Computed values

r2SCAN meta-GGA run on LiSi2BO6 (#4) finished: mean atomic volume = 11 Å^3/atom [experiment: volume 11.12 Å³/atom (diffraction)]
r²SCAN+rVV10 run on Co(0001) on HfSiO4(101) (zircon structure) finished: separation between the metal and substrate slabs = 2.18 Å
r2SCAN meta-GGA run on HfTi2Cr2N5 (#160) finished: net spin moment = 0.5 μ_B/atom
r2SCAN meta-GGA run on Ti3Mo2Si2C7 (#160) finished: mean atomic volume = 12 Å^3/atom
r2SCAN meta-GGA run on PdIrO4 (P2/m) finished: site magnetic moment (max.) = 0.42 μB, saturation magnetic polarisation J_s = 0.00 T, magnitude of the spin polarization at the Fermi level = 0.00 %, min(E_non-FM) − E_FM = -31 meV per magnetic atom
r²SCAN+SOC run on sodium trithiocarbonate (#15), free holes finished: maximum S²σ/τ at 300 K = 15 ×10¹⁰ W/(m K² s), maximum S²σ/τ at 600 K = 24 ×10¹⁰ W/(m K² s), maximum S²σ/τ at 900 K = 31 ×10¹⁰ W/(m K² s)
r2SCAN meta-GGA run on La2RhZn16 (R3m) finished: interband ε_2 at 3 eV = 12, interband ε_2 at 5 eV = 7.4
r²SCAN+U, at the ground state's structure run on NaBa4Y3H6O6 (#14) finished: estimated energy separation from the Ce³⁺ 5d state to the conduction band minimum = 1.11 eV